Calculated properties

Formula  Space group  Case  Theory  Remark  Result  expt.
Ti4ZrC4  I4/m  -  OFR2  -  volume 11.8 Å³/atom  -
Sr3ZnPtO6  No. 167  -  HSE06+D3  -  computed least direct gap 4.65 eV; density 7.14 g/cm³; energy above competing phases -35 meV/atom  -
C12H5Cl2N5O7  No. 2  -  r²SCAN+rVV10  -  mean Bader charge (C) 0.18 e; mean Bader charge (H) 0.16 e; mean Bader charge (O) -0.47 e; mean Bader charge (N) 0.14 e; mean Bader charge (Cl) -0.16 e  -
Ca2LaInSi  I4mm  -1% biaxial strain in the (001) plane  PET-MAD-S 1.6 (machine-learned potential)  -  volume 28.4 Å³/atom  -
L12 TmPt3  -  -  vdW-DF2  -  energy of formation -1.11 eV/atom  formation enthalpy = -364.4 kJ/mol (powder, direct synthesis calorimetry)
ZrAuZn  No. 189  -  DFT (r2SCAN)  -  colour CIELAB (L*) 81; colour CIELAB (a*) -1; colour CIELAB (b*) 7; colour CIELAB (C*) 7  -
ZnInGaSe2S2  No. 1  electron transport  r²SCAN + spin-orbit coupling  -  highest power factor over relaxation time (with a coefficient of at least 100 microvolt per K, 900 K) 8.9 ×10¹⁰ W/(m K² s)  -
KLiN2H4S2O6  P21  -  DFT (r2SCAN)  -  electronic permittivity 2.25; ionic permittivity 2.54; refractive index 1.50; birefringence 0.007; reflectance below the gap 0.040; electronic polarisability 13.1 Å³ per formula unit  -
BaPd  No. 63  -  r²SCAN + spin-orbit coupling  The undoped crystal's own electrons and holes change the coefficient by 10 μV/K or more up to 10²⁰ per cm³ at 300 K, up to 10²¹ at 600 K and up to 10²¹ at 900 K, and the second set's often at heavier doping and lower temperature too. Those values hang on the overlap, and on giving electrons and holes the same relaxation time  undoped Seebeck coefficient (c, 300 K) 59 μV/K; undoped Seebeck coefficient (c, 600 K) 63 μV/K; undoped Seebeck coefficient (c, 900 K) 48 μV/K  -
Ca3Hf2TaN6  No. 12  -  DFT (r2SCAN)  -  reflectance (450 nm) 27 %; reflectance (550 nm) 19 %; reflectance (633 nm) 13 %; reflectance (650 nm) 12 %  -
Ca3AgSn3  No. 44  (101) surface  DFT (r2SCAN)  -  surface energy 0.76 J/m2  -
InSb(P2O7)2  No. 33  (010) surface, O-terminated, with O and PO beneath  DFT (r2SCAN)  -  filled surface states above valence top 1.46 eV; empty surface states below conduction bottom 0.81 eV; tensile surface stress averaged over directions 1.2 N/m  -
CaZr on amorphous ZrO2  -  -  r²SCAN with HSE06 band edges  a learned potential made the glass; doubtful  hole barrier 4.318 eV  -
CuAl3PN5  No. 4  -  DD-r²SCANH with spin-orbit coupling  -  computed band gap 3.92 eV  -
HfZr2GeO8  Cmm2  -  DFT-LDA  -  computed smallest direct gap 2.281 eV  -
Li3NbO4  P2/c  -  DFT (r2SCAN)  -  mean on site force constant (Li) 54 N/m; mean on site force constant (Nb) 558 N/m; mean on site force constant (O) 209 N/m  -
LiRu2Ga3  No. 65  -  DFT (r2SCAN)  -  colour CIELAB (L*) 75; colour CIELAB (a*) -2; colour CIELAB (b*) 8; colour CIELAB (C*) 9  -
SrNi4O8  No. 166  start: HSE06  spin-polarised G0W0 from HSE06  -  margin from the conduction edge up to the lowest empty d level by G0W0 from HSE06 0.00 eV  -
Y5RuRh4  No. 123  -  DFT (r2SCAN)  metallic, and in good metals electrons carry most of the heat  bulk over shear modulus 2.73; longitudinal sound speed 4.68 km/s; transverse sound speed 2.32 km/s; mean sound speed 2.60 km/s; Debye temperature 286 K; minimum lattice thermal conductivity 0.71 W/(m K)  -
TiPtPd2  No. 123  at the lattice parameters of HfPtPd2  HSE12  doubtful: the average over energy may be far from the value at the Fermi level itself, and can even change the other way  density of states within about 0.2 eV of the Fermi level 0.146 states/eV per atom  -
Ba3MnThS6  No. 167  -  hybrid DFT (HSE06)  -  computed band gap 2.75 eV  -
BaRhBiSb  No. 63  -  r²SCAN+rVV10  -  electrons per atom (filled shells, Ba 5p) 6.0; band centre from the Fermi level (filled shells, Ba 5p) -13.70 eV; electrons per atom (filled shells, Rh 4d) 8.6; band centre from the Fermi level (filled shells, Rh 4d) -2.21 eV; electrons per atom (filled shells, Bi 6s) 1.8; band centre from the Fermi level (filled shells, Bi 6s) -11.14 eV  -
Nb2NiSi2  No. 127  -  DFT (r2SCAN)  -  computed band gap 0.00 eV  -
Pt3Cu2  No. 164  -  DFT (r2SCAN)  -  field gradient Vzz (Cu) -2.08 ×10²¹ V/m²; field gradient's asymmetry (Cu) 0.00; quadrupole coupling size (Cu) 11.0 MHz; highest NQR line (Cu) 5.52 MHz  -
AuGeTeO6  No. 15  -  DFT (r2SCAN)  -  energy above hull 72 meV/atom; cohesive energy 3.93 eV/atom; density 7.41 g/cm³; formation energy with spin-orbit coupling -0.967 eV/atom  -
CoNiRh4Ga2  No. 123  -  DFT (r2SCAN)  -  states at the Fermi level per eV per atom of its element (Co 3d) 1.13; states at the Fermi level per eV per atom of its element (Ni 3d) 0.55; states at the Fermi level per eV per atom of its element (Rh 4d) 0.25; states at the Fermi level per eV per atom of its element (Ga 4s) 0.022; states at the Fermi level per eV per atom of its element (Ga 4p) 0.094  -
Cs2U2O7  No. 12  -  r²SCAN shifted to the HSE06 gap  -  onset of direct absorption at 1 per μm 3.83 eV; computed onset above band gap 0.31 eV; onset of direct absorption at 10 per μm 4.00 eV; direct absorption at 589 nm 0.00 per μm; efficiency of an ideal solar cell 0.5 μm thick by direct absorption 0.3 %  -
SrMgAuZn2  No. 44  -  DFT (r2SCAN)  -  nearest neighbours (Au–Zn) 2.63 Å; nearest neighbours (Zn–Zn) 2.67 Å; nearest neighbours (Mg–Au) 2.70 Å; nearest neighbours (Sr–Au) 3.29 Å  -
Zr2N2S  I4/mmm  -  DFT (r2SCAN)  doubtful  volume 20.6 Å³/atom  Zr2N2S (P-3m1): volume = 14.43 Å³/atom (diffraction)
Co5Pd  No. 65  -  DFT (r2SCAN)  -  reflectance (450 nm) 64 %; reflectance (550 nm) 63 %; reflectance (633 nm) 66 %; reflectance (650 nm) 66 %  -
Ti3NbMoAl  No. 139  -  PET-MAD-S 1.6 (machine-learned potential)  -  elastic constant C44 23.12 GPa; Poisson's ratio (Hill average) 0.427; longitudinal speed of sound in a polycrystal 5.051 km/s; transverse speed of sound in a polycrystal 1.805 km/s; elastic Debye temperature 239.5 K  -
HfTi3Ru2  P4/mmm  -  DFT (r2SCAN)  -  nearest neighbours (Ti–Ru) 2.65 Å; nearest neighbours (Hf–Ti) 2.97 Å  -